Calculated properties

cubic BP(110) covered by monoclinic MoTe2(001) by r2SCAN+rVV10 (remark: this method failed a lab check: work of separation) => ideal work of separation 0.32 J/m^2
TaRh2Ni (space group P4/mmm) by DFT-HSE06 => near-Fermi-level density of states (DOS, window half-width ≈ 0.2 eV) 0.680 states/eV per atom, average v_F 3.406 10⁵ m/s, polycrystalline shear modulus in the Voigt-Reuss-Hill approximation 127.2 GPa, E_Hill 330.4 GPa, C11 382.3 GPa, C12 217.0 GPa
CaAl4O7 (space group C2/c) by DFT-r2SCAN => shear modulus μ 48.8 GPa, E 129 GPa, transverse contraction ratio 0.33, ρ 2.90 g cm⁻³, bulk modulus B 123 GPa, A_U 0.86 [measured: Poisson's ratio = 0.25 (monoclinic), density = 2.91 g/cm³ (printed as relative density), bulk modulus = 123 GPa (single crystal, high-pressure synchrotron single-crystal X-ray diffraction)]
SrHg2Ge2 (space group I4/mmm), using the SrHg2In2 cell parameters by DFT-PBEsol => near-Fermi-level density of states (DOS, window half-width ≈ 0.2 eV) 0.328 states/eV per atom
Rb2CdF4 (space group I4/mmm) by r2SCAN+D3(BJ)-ATM => lowest Γ-point phonon frequency excluding acoustic modes (imaginary reported as negative) 59.96 1/cm, direction-averaged optical dielectric constant 2.164, direction-averaged n(0) 1.471, birefringence (n_e − n_o) -0.002
ZnAl4As4Se (space group R3m) by DFT-r2SCAN => u_rms of Se along c at 298 K 0.085 Å, rms thermal displacement of Se atoms normal to the c axis at 298 K 0.095 Å
La6Zn2O10(O2) (space group Cm) by DFT-r2SCAN => magnetic moment per atom 0.00 μB per atom
Cu5Mn2(PO4)4(OH)2 (space group P-1) by r2SCAN+U => elastic constant C44 63.2 GPa, elastic constant C55 58.2 GPa, elastic constant C66 47.8 GPa, elastic constant C14 -11.4 GPa, elastic constant C15 -8.9 GPa, elastic constant C16 17.7 GPa
Y4OsBr4 (space group C2/c) by r2SCAN+rVV10 => m*_h,∥c 0.78 m₀, effective mass of holes in the a direction 46 m₀, m_h* (∥ b) 47 m₀
hexagonal Fe3Sn by DFT-r2SCAN => linear thermal expansion coefficient α_a at 300 K 22.0 ppm/K, thermal expansion coefficient along the b axis at 300 K 22.0 ppm/K, c-axis CTE at 300 K 1.5 ppm/K
La2Pd7In12 (space group P-6) by DFT-r2SCAN => formation enthalpy -0.61 eV/atom
ScGeSbO6 (space group P42nm), magnesium-for-scandium substitution (Mg_Sc) by r2SCAN with HSE06 band edges (remark: further charges may be stable) => no. of unpaired electrons for defect charge 0 1, no. of unpaired electrons for defect charge -1 0.00
YMgPd(11-20) surface (space group P-62m), Mg termination above 2 Y by DFT-r2SCAN => work function 3.10 eV
BaPbTi2O6 (space group P4mm) by r2SCANh => calculated E_g 2.96 eV
GaN, In_i migration, q = +1 by RPA+ on HSE06's orbitals (remark: In r2SCAN a form with the displaced host atom further from the guest, or the host further rearranged, lies up to 0.2 eV below the lowest compact form; this method missed its lab check) => (0 0 1) in-plane migration barrier 1.54 eV
WMn3Al4Si4 (space group C2/m) by PBEsol+DMFT at 600 K with a fixed double counting => relative DMFT spectral weight of the magnetic ions at the poorer gap edge (taken as 0 for no gap or a gap set by a wide band) 0.00 %
SrGd2ThAs4 (space group P2/c) by r2SCAN+rVV10 (remark: the magnetic order is undecided) => largest atomic magnetic moment 7.03 μB, saturation magnetization 0.00 T, magnetic energy difference ΔE = E_other − E_FM (lowest-energy other order) -3 meV per magnetic atom
BaAl(BO3)F2 (space group P-62c), valence-band holes by HSE06+SOC (remark: The holes are so heavy that they may hop rather than move in bands, which the calculation assumes) => Seebeck coefficient α for a doping density of 1e+18/cm³ at 300 K 806 uV/K, Seebeck coefficient α for a doping density of 1e+19/cm³ at 300 K 607 uV/K, Seebeck coefficient α for a doping density of 1e+20/cm³ at 300 K 409 uV/K, Seebeck coefficient α for a doping density of 1e+21/cm³ at 300 K 210 uV/K
C18H36F6N4NiO6S4 (space group P-1) by r2SCAN+rVV10 => minimum N–Ni interatomic distance 1.93 Å
RbH2PO2 (space group Pnma) by DFT-HSE06 => calculated minimum direct band gap 6.90 eV, bandgap calculated with spin–orbit coupling (SOC) 6.84 eV
ScMg2CBi (space group P4/mmm) by DFT-HSE06 => bandgap calculated with spin–orbit coupling (SOC) 0.00 eV
Zr4Fe7Ge6 (space group Im-3m), +1.5% equibiaxial strain in (001) by DFT-PBEsol (remark: doubtful) => near-Fermi-level density of states (DOS, window half-width ≈ 0.4 eV) 0.784 states/eV per atom, DOS spin polarization near E_F -32.41 %, largest atomic spin magnetic moment 1.161 μB, E(ε) − E(0) 6.165 meV atom⁻¹, average in-plane stress (tensile positive) 4.719 GPa
Ni-diopside (CaNiSi2O6), temp. 600 K by r2SCAN+U => phonon thermal conductivity along the a axis 3.6 W m⁻¹ K⁻¹, lattice thermal conductivity along [010] 3.2 W m⁻¹ K⁻¹, c-axis lattice thermal conductivity 5.7 W m⁻¹ K⁻¹
1T-TaS2 (space group P-3m1), I substituting for S, 5.56% I by rVV10 => near-Fermi-level density of states (DOS, window half-width ≈ 0.4 eV) 0.350 states/eV per atom
Ti2RuPd (space group P4/mmm) by DFT-r2SCAN => λ at the reflectance dip 530 nm, dip reflectivity R_dip 44 %
TaW2B4 (space group Immm) by DFT-r2SCAN => volume 9.8 Å^3/atom
K2AgPu3O12 (space group R-3m) by r2SCAN+U => opposite-spin valence band edge below the VBM 0.08 eV, CBM offset between the two spin channels 0.10 eV
OsO2 (space group P42/mnm) by DFT-r2SCAN => optical transmission window width above the lowest-energy plasmon 0.68 eV, hyperbolic bandwidth 0.00 eV, CIE 1976 a,b chroma 74, lightness L* 83, red–green coordinate a* -13, b* 72
BaTb2S4 (space group Pnma), Tb vacancy, site 4c at 0.07 0.25 0.39, in the growth that favours it most by r2SCAN+rVV10 with HSE06 band edges (remark: further charges may be stable) => formation energy at the VBM for charge state -3 6.50 eV
Ti3CoIr2Ga2Al (space group Amm2) by DFT-r2SCAN => shear modulus μ 89.7 GPa, E 232 GPa, transverse contraction ratio 0.29, ρ 9.57 g cm⁻³, bulk modulus B 186 GPa, A_U 0.07
PaPdCu4 (space group F-43m) by DFT-r2SCAN => formation enthalpy -0.27 eV/atom
CaIn5Al (space group P4/mmm) by DFT-r2SCAN => ratio of absorption cross-section to particle volume for a small sphere suspended in water at wavelengths of 400 to 700 nm 12 μm²/μm³, ratio of absorption cross-section to particle volume for a small sphere suspended in water at wavelengths of 700 to 1350 nm 2.1 μm²/μm³